Computed values

Calculations on Sc2Pd4ZnSn (space group R-3m) with r2SCAN yield an elastic constant (C11) of 211 GPa, an elastic constant (C12) of 106 GPa, an elastic constant (C13) of 93.7 GPa, an elastic constant (C33) of 217 GPa, an elastic constant (C44) of 31.1 GPa and an elastic constant (C14) of -21.1 GPa.
Calculations on La4Ba3Te8 (space group C2/m) with r2SCAN+rVV10 yield a resistivity times mean free path along worst axis of 47.4 ×10⁻¹⁶ Ω m².
With r2SCAN, we obtain for Al4CdAs4Se (space group R3m) a lowest optical phonon at the zone centre (negative if imaginary) of 37.25 cm⁻¹, a mean electronic relative permittivity of 7.935, a long-wavelength refractive index (mean over directions) of 2.817 and a birefringence (extraordinary less ordinary index) of 0.049.
With r2SCAN, we obtain for Zn2Ag (space group Cm) a plasma frequency of 8.19 eV, a rms Fermi velocity of 12.8 ×10⁵ m/s, a resistivity times mean free path of 9.77 ×10⁻¹⁶ Ω m², a lowest plasma frequency of 7.71 eV, a highest plasma frequency of 8.51 eV and a resistivity times mean free path along best axis of 9.03 ×10⁻¹⁶ Ω m².
Calculations on Ca6AsP2N (space group P2_1/c) with r2SCAN yield a shear modulus of 25.8 GPa, a Young's modulus of 66.5 GPa, a Poisson ratio of 0.29, a density of 2.63 g/cm³, a hydrostatic bulk modulus of 51.7 GPa and a universal anisotropy index of 0.71.
With derived from the RPA on the spins' coupling (on r2SCAN+U's orbitals), we obtain for MnC6O2N10H8 (space group Aea2) a lead of the best antiparallel order over parallel spins by the RPA of 2 meV per magnetic atom.
Calculations on A15 triniobium tin with LDA yield a formation energy of -0.21 eV per atom. As measured, NbSn0.3333 (alloy, Pm-3n) has a formation enthalpy of -21.59 kJ/mol (298 K, Knudsen effusion mass spectrometry at high temperature).
Calculations on In2SrBaSe5 (space group Pca2_1) with r2SCAN yield a formation energy of -1.48 eV per atom.